Computed values

PBEsol+DMFT gives cubic Mn (Pm3̄n, #223) an electronic heat capacity coefficient of 8.526 mJ/(mol K²). When Mn (phase not stated) is measured, the Sommerfeld coefficient is 13.8 mJ/(mol K²) (2 to 4 K).

PBEsol+DMFT gives TaMoAs2 (Imm2) (+1% biaxial strain in the (100) plane) an electronic heat capacity coefficient of 3.624 mJ/(mol K²).

PBEsol+DMFT gives trigonal Ni₃Pd₂Cu (P3̄m1, #164) (pressurized to 3 GPa) an electronic heat capacity coefficient of 119.76 mJ/(mol K²).

PBEsol+DMFT gives the (110) surface of RuNi8 (I4/mmm) (10.5 Å film) an electronic heat capacity coefficient of 77.931 mJ/(mol K²).

PBEsol+DMFT predicts that tetragonal BaRhIrSn₂ (P4/nmm, #129) has an electronic heat capacity coefficient of 11.610 mJ/(mol K²).

PBEsol+DMFT predicts that hexagonal Co₃Ni (P6₃/mmc, #194) has an electronic heat capacity coefficient of 85.00 mJ/(mol K²).

PBEsol+DMFT predicts that monoclinic CoSe₂ (C2/m, #12) has an electronic heat capacity coefficient of 2.886 mJ/(mol K²). Measurements on CoSe2 (Pa-3) find a Sommerfeld coefficient of 18 mJ/(mol K²) (from the heat capacity, on a single crystal).

PBEsol+DMFT gives hexagonal Ti₄GaSiC₂ (P6̄m2, #187) an electronic heat capacity coefficient of 6.872 mJ/(mol K²).

PBEsol+DMFT predicts that the (010) surface of orthorhombic Pt₆Ni₅Si (Cmmm, #65) (thickness t = 11.5 Å) has an electronic heat capacity coefficient of 102.85 mJ/(mol K²).

PBEsol+DMFT predicts that tetragonal CoNi₂Cd (P4/mmm, #123) has an electronic heat capacity coefficient of 83.92 mJ/(mol K²).

PBEsol+DMFT gives the (101̄0) surface of hexagonal Sc₂Co₃Ga (P6₃/mmc, #194) (thickness t = 4.3 Å) an electronic heat capacity coefficient of 62.04 mJ/(mol K²).

PBEsol+DMFT predicts that a (111) thin film of Ni₆Zn₂N (ca. 12 Å thick, in the ordered crystal's own setting, outermost Ni sites occupied by Cu) has an electronic heat capacity coefficient of 18.513 mJ/(mol K²).

PBEsol+DMFT predicts that trigonal Li₇Ni₂ (P3̄1m, #162) has an electronic heat capacity coefficient of 17.766 mJ/(mol K²).

PBEsol+DMFT gives rhombohedral Li₂RuGa₃ (R3̄m, #166) an electronic heat capacity coefficient of 5.766 mJ/(mol K²).

PBEsol+DMFT gives tetragonal Co₂B (I4/mcm, #140) (+1.6% biaxial (001) strain at constant perpendicular cell length) an electronic heat capacity coefficient of 36.00 mJ/(mol K²). Measurements on unstrained Co2B (I4/mcm) find a Sommerfeld coefficient of 13.401 mJ/(mol K²).

PBEsol+DMFT predicts that YNi (Cmcm) has an electronic heat capacity coefficient of 4.114 mJ/(mol K²).

PBEsol+DMFT predicts that orthorhombic Mg₂RhIn (Cmcm, #63) has an electronic heat capacity coefficient of 4.496 mJ/(mol K²).

PBEsol+DMFT gives hexagonal NbAu₂ (P6/mmm, #191) ((0001)-plane biaxial strain: +1%) an electronic heat capacity coefficient of 2.400 mJ/(mol K²).

PBEsol+DMFT predicts that Hf2W3VC6 (P3m1) has an electronic heat capacity coefficient of 11.10 mJ/(mol K²).

PBEsol+DMFT gives the (111) surface of Ti2Co6B (Fm-3m) (12.5 Å film) an electronic heat capacity coefficient of 40.779 mJ/(mol K²).

PBEsol+DMFT gives orthorhombic Ti₂BiSb₃ (Fmm2, #42) an electronic heat capacity coefficient of 4.560 mJ/(mol K²).

PBEsol+DMFT predicts that HfCoPdIn (P4/nmm) has an electronic heat capacity coefficient of 14.348 mJ/(mol K²).

PBEsol+DMFT gives PdTe5 (P2/m) an electronic heat capacity coefficient of 5.952 mJ/(mol K²).

PBEsol+DMFT predicts that trigonal W₂Ru (P3̄m1, #164) has an electronic heat capacity coefficient of 8.181 mJ/(mol K²).

PBEsol+DMFT predicts that tetragonal Y₃Fe₂Mg (P4/mmm, #123) has an electronic heat capacity coefficient of 43.482 mJ/(mol K²).

PBEsol+DMFT predicts that orthorhombic HfNbCN (Pmma, #51) has an electronic heat capacity coefficient of 2.384 mJ/(mol K²).

PBEsol+DMFT predicts that monoclinic FeAsS₄ (C2/m, #12) (remark: not the ground state) has an electronic heat capacity coefficient of 38.772 mJ/(mol K²).

PBEsol+DMFT gives tetragonal Mn₂AlInN (P4/mmm, #123) (in the unit cell of Mn₂FeInN) an electronic heat capacity coefficient of 50.80 mJ/(mol K²).

PBEsol+DMFT predicts that hexagonal Hf₃Zr₃CoAlIn (P6̄, #174) has an electronic heat capacity coefficient of 31.275 mJ/(mol K²).

PBEsol+DMFT gives cubic Ni₂GeS₄ (Fd3̄m, #227) ((001)-plane biaxial strain: -1.5%) an electronic heat capacity coefficient of 25.620 mJ/(mol K²).

PBEsol+DMFT predicts that hexagonal NiCo₂Sn₂ (P6̄m2, #187) (remark: not the ground state) has an electronic heat capacity coefficient of 40.895 mJ/(mol K²).

PBEsol+DMFT gives tetragonal PtCoNi₂Ge₂ (P4mm, #99) an electronic heat capacity coefficient of 14.028 mJ/(mol K²).